{"compound": "Cu3AsS", "space_group": "No. 11", "method": "r²SCAN", "E above hull [meV per atom]": 56, "cohesive energy of the solid [eV per atom]": 3.59, "electronic density of states at the Fermi level N(E_F) [per eV per atom]": 0.44, "band-structure Sommerfeld coefficient γ_band [mJ/(mol K²)]": 5.15, "crystallographic density D_x [g/cm³]": 5.93}
{"compound": "Zr3Pt2Ga4", "space_group": "No. 12", "method": "r²SCAN", "E above hull [meV per atom]": 67, "cohesive energy of the solid [eV per atom]": 5.29, "electronic density of states at the Fermi level N(E_F) [per eV per atom]": 0.36, "band-structure Sommerfeld coefficient γ_band [mJ/(mol K²)]": 7.74, "crystallographic density D_x [g/cm³]": 10.02, "formation energy with SOC [eV per atom]": -0.864}
{"compound": "Mg3GaN", "space_group": "No. 221", "method": "r²SCAN", "E above hull [meV per atom]": 91, "cohesive energy of the solid [eV per atom]": 3.00, "electronic density of states at the Fermi level N(E_F) [per eV per atom]": 0.27, "band-structure Sommerfeld coefficient γ_band [mJ/(mol K²)]": 3.20, "crystallographic density D_x [g/cm³]": 3.37}
{"compound": "FeNi6Al", "space_group": "No. 123", "method": "r²SCAN", "E above hull [meV per atom]": 1, "cohesive energy of the solid [eV per atom]": 4.80, "electronic density of states at the Fermi level N(E_F) [per eV per atom]": 0.48, "band-structure Sommerfeld coefficient γ_band [mJ/(mol K²)]": 9.04, "crystallographic density D_x [g/cm³]": 8.27}
{"compound": "Ca2ZnSi2", "space_group": "No. 12", "method": "r²SCAN", "E above hull [meV per atom]": 57, "cohesive energy of the solid [eV per atom]": 3.50, "electronic density of states at the Fermi level N(E_F) [per eV per atom]": 0.27, "band-structure Sommerfeld coefficient γ_band [mJ/(mol K²)]": 3.25, "crystallographic density D_x [g/cm³]": 3.02}
{"compound": "ZnSc4N3", "space_group": "No. 194", "method": "r²SCAN", "E above hull [meV per atom]": 68, "cohesive energy of the solid [eV per atom]": 5.66, "electronic density of states at the Fermi level N(E_F) [per eV per atom]": 0.38, "band-structure Sommerfeld coefficient γ_band [mJ/(mol K²)]": 7.20, "crystallographic density D_x [g/cm³]": 4.39}
{"compound": "Tl3Pb4", "space_group": "No. 139", "method": "r²SCAN", "E above hull [meV per atom]": 6, "cohesive energy of the solid [eV per atom]": 2.52, "electronic density of states at the Fermi level N(E_F) [per eV per atom]": 0.44, "band-structure Sommerfeld coefficient γ_band [mJ/(mol K²)]": 7.28, "crystallographic density D_x [g/cm³]": 11.06, "formation energy with SOC [eV per atom]": -0.022}
{"compound": "Ba3RhC4", "space_group": "No. 12", "method": "r²SCAN", "E above hull [meV per atom]": 0.0, "cohesive energy of the solid [eV per atom]": 5.48, "electronic density of states at the Fermi level N(E_F) [per eV per atom]": 0.41, "band-structure Sommerfeld coefficient γ_band [mJ/(mol K²)]": 7.68, "crystallographic density D_x [g/cm³]": 5.36}
{"compound": "SrCuIn3", "space_group": "I4mm", "method": "r²SCAN", "E above hull [meV per atom]": 12, "cohesive energy of the solid [eV per atom]": 2.97, "electronic density of states at the Fermi level N(E_F) [per eV per atom]": 0.36, "band-structure Sommerfeld coefficient γ_band [mJ/(mol K²)]": 4.30, "crystallographic density D_x [g/cm³]": 6.61}
{"compound": "Sn2P3O10", "space_group": "No. 11", "method": "r²SCAN", "E above hull [meV per atom]": 103, "cohesive energy of the solid [eV per atom]": 5.04, "electronic density of states at the Fermi level N(E_F) [per eV per atom]": 0.12, "band-structure Sommerfeld coefficient γ_band [mJ/(mol K²)]": 4.3, "crystallographic density D_x [g/cm³]": 3.80, "formation energy with SOC [eV per atom]": -2.035}
{"compound": "BaAg2SnTe4", "space_group": "No. 23", "method": "r2SCAN+rVV10", "E above hull [meV per atom]": 35, "cohesive energy of the solid [eV per atom]": 3.39, "electronic density of states at the Fermi level N(E_F) [per eV per atom]": 0.03, "band-structure Sommerfeld coefficient γ_band [mJ/(mol K²)]": 0.56, "crystallographic density D_x [g/cm³]": 6.08, "formation energy with SOC [eV per atom]": -0.625}
{"compound": "SrYIn2", "space_group": "No. 123", "method": "r²SCAN", "E above hull [meV per atom]": 18, "cohesive energy of the solid [eV per atom]": 3.25, "electronic density of states at the Fermi level N(E_F) [per eV per atom]": 0.55, "band-structure Sommerfeld coefficient γ_band [mJ/(mol K²)]": 5.20, "crystallographic density D_x [g/cm³]": 5.67}
{"compound": "UCo2Ge2", "space_group": "No. 139", "method": "r²SCAN", "E above hull [meV per atom]": 0.0, "cohesive energy of the solid [eV per atom]": 4.94, "electronic density of states at the Fermi level N(E_F) [per eV per atom]": 0.49, "band-structure Sommerfeld coefficient γ_band [mJ/(mol K²)]": 5.80, "crystallographic density D_x [g/cm³]": 10.39, "formation energy with SOC [eV per atom]": -0.411, "observed": "Sommerfeld coefficient = 34 mJ/(mol K²) (LT, ThCr2Si2 type)"}
{"compound": "Zr2CoZn16", "space_group": "No. 160", "method": "r²SCAN", "E above hull [meV per atom]": 39, "cohesive energy of the solid [eV per atom]": 2.26, "electronic density of states at the Fermi level N(E_F) [per eV per atom]": 0.23, "band-structure Sommerfeld coefficient γ_band [mJ/(mol K²)]": 10.1, "crystallographic density D_x [g/cm³]": 7.74}
{"compound": "MgPdCuSi", "space_group": "No. 216", "method": "r²SCAN", "E above hull [meV per atom]": 117, "cohesive energy of the solid [eV per atom]": 3.93, "electronic density of states at the Fermi level N(E_F) [per eV per atom]": 0.25, "band-structure Sommerfeld coefficient γ_band [mJ/(mol K²)]": 2.32, "crystallographic density D_x [g/cm³]": 6.68}
{"compound": "Ca4MgAg3", "space_group": "No. 123", "method": "r²SCAN", "E above hull [meV per atom]": 68, "cohesive energy of the solid [eV per atom]": 2.53, "electronic density of states at the Fermi level N(E_F) [per eV per atom]": 0.86, "band-structure Sommerfeld coefficient γ_band [mJ/(mol K²)]": 16.32, "crystallographic density D_x [g/cm³]": 4.00}
{"compound": "Zr5Ge2Te2", "space_group": "Cmce", "method": "r²SCAN", "E above hull [meV per atom]": 31, "cohesive energy of the solid [eV per atom]": 5.46, "electronic density of states at the Fermi level N(E_F) [per eV per atom]": 0.39, "band-structure Sommerfeld coefficient γ_band [mJ/(mol K²)]": 8.28, "crystallographic density D_x [g/cm³]": 7.38, "formation energy with SOC [eV per atom]": -0.925}
{"compound": "PdCu5Au2", "space_group": "No. 139", "method": "r²SCAN", "E above hull [meV per atom]": 10, "cohesive energy of the solid [eV per atom]": 3.88, "electronic density of states at the Fermi level N(E_F) [per eV per atom]": 0.26, "band-structure Sommerfeld coefficient γ_band [mJ/(mol K²)]": 4.96, "crystallographic density D_x [g/cm³]": 12.61, "formation energy with SOC [eV per atom]": -0.093}
{"compound": "Ti2WPd", "space_group": "P4/mmm", "method": "r²SCAN", "E above hull [meV per atom]": 66, "cohesive energy of the solid [eV per atom]": 5.65, "electronic density of states at the Fermi level N(E_F) [per eV per atom]": 0.61, "band-structure Sommerfeld coefficient γ_band [mJ/(mol K²)]": 5.80, "crystallographic density D_x [g/cm³]": 10.31, "formation energy with SOC [eV per atom]": -0.275}
{"compound": "RhTi2Se4", "space_group": "No. 12", "method": "r²SCAN", "E above hull [meV per atom]": 44, "cohesive energy of the solid [eV per atom]": 4.64, "electronic density of states at the Fermi level N(E_F) [per eV per atom]": 0.53, "band-structure Sommerfeld coefficient γ_band [mJ/(mol K²)]": 8.82, "crystallographic density D_x [g/cm³]": 6.40}
{"compound": "MnGe", "space_group": "No. 191", "method": "r²SCAN", "E above hull [meV per atom]": 56, "cohesive energy of the solid [eV per atom]": 3.65, "electronic density of states at the Fermi level N(E_F) [per eV per atom]": 0.30, "band-structure Sommerfeld coefficient γ_band [mJ/(mol K²)]": 1.44, "crystallographic density D_x [g/cm³]": 6.96, "observed": "MnGe (P213): Sommerfeld coefficient = 16 mJ/(mol K²)"}
{"compound": "HfNiSb", "space_group": "No. 216", "method": "r²SCAN", "E above hull [meV per atom]": 74, "cohesive energy of the solid [eV per atom]": 5.09, "electronic density of states at the Fermi level N(E_F) [per eV per atom]": 0.49, "band-structure Sommerfeld coefficient γ_band [mJ/(mol K²)]": 3.45, "crystallographic density D_x [g/cm³]": 10.64, "formation energy with SOC [eV per atom]": -0.570}
{"compound": "Mo3Mn8Ir", "space_group": "No. 156", "method": "r²SCAN", "E above hull [meV per atom]": 164, "cohesive energy of the solid [eV per atom]": 4.11, "electronic density of states at the Fermi level N(E_F) [per eV per atom]": 0.81, "band-structure Sommerfeld coefficient γ_band [mJ/(mol K²)]": 22.9, "crystallographic density D_x [g/cm³]": 9.65, "formation energy with SOC [eV per atom]": 0.041}
{"compound": "ScNbSnC", "space_group": "P-3m1", "method": "r²SCAN", "E above hull [meV per atom]": 65, "cohesive energy of the solid [eV per atom]": 5.97, "electronic density of states at the Fermi level N(E_F) [per eV per atom]": 0.56, "band-structure Sommerfeld coefficient γ_band [mJ/(mol K²)]": 5.24, "crystallographic density D_x [g/cm³]": 6.58, "formation energy with SOC [eV per atom]": -0.633}